Computed values

chalcopyrite CuBS₂, 2p3/2 core orbital of sulfur / HSE06 / binding energy from the valence band top: 162.00 eV
Ga₂SnTe₄ (space group Cccm) / r²SCAN+rVV10 / field gradient Vzz (Ga): 0.94 ×10²¹ V/m² / field gradient's asymmetry (Ga): 0.90 / quadrupole coupling size (Ga): 3.87 MHz / highest NQR line (Ga): 2.18 MHz / field gradient Vzz (Sn): 2.93 ×10²¹ V/m² / field gradient's asymmetry (Sn): 0.98
AlN (aluminum nitride) (space group F4̄3m), -0.5% uniaxial strain along [111] / rMGGAC / calculated smallest direct gap: 5.268 eV [measured: AlN (F-43m): smallest direct gap = 5.93 eV (film, spectroscopic ellipsometry)]
Na2GeS3 (space group P21/c), O substituting for S (5-fold site), 1 in 12 / HSE06 / lattice constant a: 6.805 Å / lattice constant b: 15.23 Å / lattice constant c: 5.830 Å / mean distance from the doped site to its nearest neighbour: 1.723 Å / change in volume per atom: -3.258 %
AgCu₃I₄ (space group P4̄3m) / r2SCAN / net magnetic moment: 0.0 μB per atom
IrPdIn₂ (space group Fm3̄m) / r²SCAN+rVV10 / calculated band gap: 0.0 eV
α-vanadium pentoxide (space group Pmmn) / r²SCAN+rVV10 / powder d: 0.00 pm/V / largest d with pump and harmonic polarised alike: 0.00 pm/V
CsCeCuS₃ (space group Cmcm) / r²SCAN+rVV10 shifted to the HSE06 gap / refractive index at 589 nm (along a): 3.27 / refractive index at 589 nm (along b): 2.40 / refractive index at 589 nm (along c): 3.48
K₂SCl₆ (space group Fm3̄m), neutral chlorine-site vacancy, 36-atom cell / HSE06 / calculated widest gap near the Fermi level: 1.927 eV / calculated gap between filled and empty levels: 1.927 eV / net spin moment of the cell: 1 μB / largest spin moment on one atom: 0.371 μB
Li₆HfZr₂N₆ (space group P3̄1m) / r2SCAN / electron density of states mass: 2.8 m_e / effective density of conduction states at 300 K: 1.2e+20 per cm³ / distance to the next conduction band: 0.36 eV / hole mass: 0.63 m_e / hole density of states mass: 1.4 m_e / effective density of valence states at 300 K: 4.2e+19 per cm³
Sc₅Rh₄In (space group P4/mmm) / r2SCAN / field gradient Vzz (In): -5.52 ×10²¹ V/m² / field gradient's asymmetry (In): 0.00 / quadrupole coupling size (In): 103 MHz / highest NQR line (In): 17.2 MHz
BiIrTe (space group P2₁/c) / HSE06 / calculated band gap with spin-orbit coupling: 0.00 eV
Ba₂ScAg₃Sb₄ (space group P4̄m2) / r²SCAN+rVV10 / plasma frequency: 3.58 eV / rms Fermi velocity: 5.48 ×10⁵ m/s / resistivity times mean free path: 29.5 ×10⁻¹⁶ Ω m² / lowest plasma frequency: 0.87 eV / highest plasma frequency: 4.34 eV / resistivity times mean free path along best axis: 21.1 ×10⁻¹⁶ Ω m²
Ti4N (space group Pm-3m) / PBEsol+DMFT / largest lasting moment of a d shell in the paramagnet: 0.353 μB / largest instantaneous moment of a d shell: 1.716 μB / mass enhancement of the quasiparticles: 1.272
RhZn (space group Pm-3m) / r2SCAN / highest mode slope: 2.6 cm-1/GPa / highest mode Gruneisen parameter: 2.23 / least Gruneisen parameter of modes from 50 cm-1: 2.23 / bulk modulus: 195 GPa
Mg₄CdS₅ (space group P3m1) / r²SCAN with spin–orbit coupling / valence spin splitting: 0.00 meV / conduction spin splitting: 0.00 meV
BiZr₂O₂ (001) (space group I4/mmm) / RPBE / adsorption energy of N by RPBE: -0.05 eV
2H-gallium(II) sulfide / r²SCAN+rVV10 / mean Bader basin volume (Ga): 15.5 Å³ / mean Bader basin volume (S): 27.6 Å³
AgSbF₆ (silver hexafluoroantimonate) (space group Ia3̄), free holes / r²SCAN with spin–orbit coupling (remark: The holes are so heavy that they may hop rather than move in bands, which the calculation assumes) / Seebeck coefficient at 600 K (doping 1e+18 per cm³): 836 μV/K / Seebeck coefficient at 600 K (doping 1e+19 per cm³): 638 μV/K / Seebeck coefficient at 600 K (doping 1e+20 per cm³): 440 μV/K / Seebeck coefficient at 600 K (doping 1e+21 per cm³): 241 μV/K
BaLa2Mg2In2 (space group R-3m) / r2SCAN / width of hyperbolic range: 0.00 eV / mean interband ε2 from 800 to 2500 nm: 31
MgNiMnF₆ (space group P3̄1c) / r²SCAN+U / formation energy: -3.0 eV per atom
GdBiO₃ (space group Cm) / r2SCAN / Neel temperature: 1.8 K / mean field temperature: 2.8 K / Curie Weiss temperature: -2.7 K / magnon bandwidth: 0.21 meV / fastest magnon speed: 0.093 km/s / slowest magnon speed: 0.05 km/s
RbNaMg2P2 (space group P4mm) / PET-MAD-S 1.6+D3(BJ) (machine-learned potential) / lowest optical phonon at the zone centre (negative if imaginary): 92.03 cm⁻¹
Ba₈Au₃N (space group C222) / r2SCAN / volume: 46 Å³ per atom